{"compound": "UO2Br", "space_group": "Cmcm", "system": "+1.6% uniaxial strain along [100]", "method": "HSE06+D3(BJ)", "largest atomic spin magnetic moment [Bohr magnetons]": 0.856, "strain-induced change in total energy [meV atom⁻¹]": 6.314, "uniaxial tensile stress (negative in compression) [GPa]": 6.197}
{"compound": "corundum-type V2O3", "system": "-3.6% (10-10) biaxial strain, out-of-plane dimension fixed", "method": "hybrid DFT (HSE06)", "largest atomic spin magnetic moment [Bohr magnetons]": 1.623, "strain-induced change in total energy [meV atom⁻¹]": 45.81, "average in-plane normal stress (+ tensile, − compressive) [GPa]": -21.73, "observed": "unstrained V2O3 (R-3c): ordered moment = 1.2 μB (for V)"}
{"compound": "C10H24Cu2N4O8", "space_group": "P-1, #2", "system": "4 GPa", "method": "DFT-LDA", "remark": "not the ground state", "largest atomic spin magnetic moment [Bohr magnetons]": 0.000}
{"compound": "CuGeF6", "space_group": "P-1, #2", "system": "-0.5% (001) biaxial strain", "method": "DFT (PBEsol)", "largest atomic spin magnetic moment [Bohr magnetons]": 0.749, "strain-induced change in total energy [meV atom⁻¹]": 0.075, "average in-plane normal stress (+ tensile, − compressive) [GPa]": -0.200}
{"compound": "ErKO2", "space_group": "R-3m, #166", "system": "uniaxial [0001] strain of +1.6%, laterally clamped", "method": "DFT (r2SCAN)", "largest atomic spin magnetic moment [Bohr magnetons]": 2.923}
{"compound": "V2Mn3O8", "space_group": "P-1, #2", "method": "hybrid DFT (HSE06)", "largest atomic spin magnetic moment [Bohr magnetons]": 4.336, "observed": "V2Mn3O8 (Cmce): ordered moment = 4 μB (for Mn, 3.04 K, neutron powder diffraction)"}
{"compound": "CoAuK2O4", "space_group": "Pm, #6", "method": "DFT (r2SCAN)", "largest atomic spin magnetic moment [Bohr magnetons]": 1.628}
{"compound": "BiYMn2O6", "space_group": "R3, #146", "system": "lattice fixed to that of Mg2YBiO6", "method": "PBEsol+U", "largest atomic spin magnetic moment [Bohr magnetons]": 4.216}
{"compound": "alpha-O", "system": "1.5 GPa", "method": "r²SCAN+D3(BJ)", "largest atomic spin magnetic moment [Bohr magnetons]": 0.659}
{"compound": "RuHgRb2F6", "space_group": "Fm-3m, #225", "method": "DFT (PBEsol)", "largest atomic spin magnetic moment [Bohr magnetons]": 1.550}
{"compound": "PbNiK2O4", "space_group": "P2/m, #10", "system": "FM ordering", "method": "HISS", "largest atomic spin magnetic moment [Bohr magnetons]": 1.780}
{"compound": "C8H20AsLiO4", "space_group": "C2/c, #15", "system": "3 GPa", "method": "PBEsol+D3(BJ)", "largest atomic spin magnetic moment [Bohr magnetons]": 0.724}
{"compound": "InVSbF6", "space_group": "P3, #143", "system": "+1% (0001) biaxial strain", "method": "HSE12s", "largest atomic spin magnetic moment [Bohr magnetons]": 2.419}
{"compound": "defect chalcopyrite Ga2MnSe4", "system": "-3.6% (001) biaxial strain", "method": "DFT (PBEsol)", "largest atomic spin magnetic moment [Bohr magnetons]": 4.137, "strain-induced change in total energy [meV atom⁻¹]": 9.812, "average in-plane normal stress (+ tensile, − compressive) [GPa]": -1.927, "observed": "unstrained Ga2MnSe4 (I-4): ordered moment = 4.8 μB (for Mn, neutron powder diffraction at 4.2 and 3 K)"}
{"compound": "FeAsO4", "space_group": "P-1, #2", "method": "r²SCAN+rVV10", "largest atomic spin magnetic moment [Bohr magnetons]": 3.941, "observed": "FeAsO4 (P21/c): ordered moment = 4.01 μB (for Fe, 4.2 K, time-of-flight neutron powder diffraction)"}
{"compound": "Pd5Ni", "space_group": "C2/m, #12", "system": "lattice fixed to that of PtPd5", "method": "DFT (r2SCAN)", "largest atomic spin magnetic moment [Bohr magnetons]": 1.154}
{"compound": "CrLiCs2Br6", "space_group": "P-3m1, #164", "system": "parallel spins", "method": "DFT (PBEsol)", "largest atomic spin magnetic moment [Bohr magnetons]": 2.883}
{"compound": "Fe3MnZr2Hf2", "space_group": "P4/mmm, #123", "system": "superlattice with a 4 + 4 repeat", "method": "BEEF-vdW", "largest atomic spin magnetic moment [Bohr magnetons]": 0.000}
{"compound": "CoAg2GeSe4", "space_group": "Pmn2_1, #31", "system": "90° spiral spin structure", "method": "HISS", "largest atomic spin magnetic moment [Bohr magnetons]": 2.460}
{"compound": "CoC6N6H3", "space_group": "P-31m, #162", "system": "Vac_H^0, periodic cell with 32 atoms", "method": "hybrid DFT (HSE06)", "remark": "doubtful: differences from other cells or methods may come from unequal k-meshes, smearings or other settings", "largest atomic spin magnetic moment [Bohr magnetons]": 0.141}
{"compound": "OsNaKCl6", "space_group": "P312, #149", "method": "r²SCAN+rVV10", "largest atomic spin magnetic moment [Bohr magnetons]": 1.315}
{"compound": "NiK2O2", "system": "(110) film, ≈11 Å thick, Ni → Co substitution at the outermost Ni sites", "method": "N12-SX", "largest atomic spin magnetic moment [Bohr magnetons]": 2.410}
{"compound": "rhombohedral FeBiO3", "system": "+2% (10-10) biaxial strain, out-of-plane dimension fixed", "method": "r²SCAN+rVV10", "largest atomic spin magnetic moment [Bohr magnetons]": 3.889, "strain-induced change in total energy [meV atom⁻¹]": 7.270, "average in-plane normal stress (+ tensile, − compressive) [GPa]": 4.441, "observed": "unstrained FeBiO3 (R3c): ordered moment = 3.8 μB (for Fe, approximate)"}
{"compound": "ordered MnS0.8Se0.2", "space_group": "Cm, #8", "system": "lattice fixed to that of Cd5S4Se", "method": "WC", "largest atomic spin magnetic moment [Bohr magnetons]": 4.777}
{"compound": "SnMnSr", "space_group": "P4/nmm, #129", "system": "1.5 GPa", "method": "GAM", "largest atomic spin magnetic moment [Bohr magnetons]": 4.114}
{"compound": "FeMnCr6", "space_group": "P4/mmm, #123", "system": "Ni_Fe, 1 out of 4", "method": "DFT (r2SCAN)", "remark": "doubtful", "largest atomic spin magnetic moment [Bohr magnetons]": 3.436}
{"compound": "ReBaF6", "space_group": "R-3, #148", "method": "DD-RSH-CAM", "largest atomic spin magnetic moment [Bohr magnetons]": 1.925}
{"compound": "orthorhombic CuGeO3", "system": "+1% (001) biaxial strain", "method": "r²SCAN+D3(BJ)", "remark": "not the ground state", "largest atomic spin magnetic moment [Bohr magnetons]": 0.713, "strain-induced change in total energy [meV atom⁻¹]": 1.337, "average in-plane normal stress (+ tensile, − compressive) [GPa]": 1.810}
{"compound": "CoGeO3", "space_group": "R32, #155", "system": "AFM, alternating (10-10) planes", "method": "DFT (r2SCAN)", "largest atomic spin magnetic moment [Bohr magnetons]": 2.582, "total energy with respect to the ferromagnetically initialised solution [meV per Co atom]": 0.81, "observed": "CoGeO3 (C2/c): ordered moment = 4.39 μB (single crystal, for Co, 3 K, single-crystal neutron diffraction)"}
{"compound": "Ba3As2O8", "space_group": "R-3m", "system": "P substituting for O (2-fold site), 1 in 16", "method": "DFT (r2SCAN)", "remark": "doubtful: differences from other cells or methods may come from unequal k-meshes, smearings or other settings", "largest atomic spin magnetic moment [Bohr magnetons]": 0.358}
{"compound": "ReCl4", "space_group": "Cmmm, #65", "method": "r²SCAN+rVV10", "remark": "doubtful: it relaxed to a cell whose proportions differ from the given one's by over 8%", "largest atomic spin magnetic moment [Bohr magnetons]": 2.248}
{"compound": "Tl2VCl5F", "space_group": "I4mm", "method": "hybrid DFT (HSE06)", "largest atomic spin magnetic moment [Bohr magnetons]": 1.005}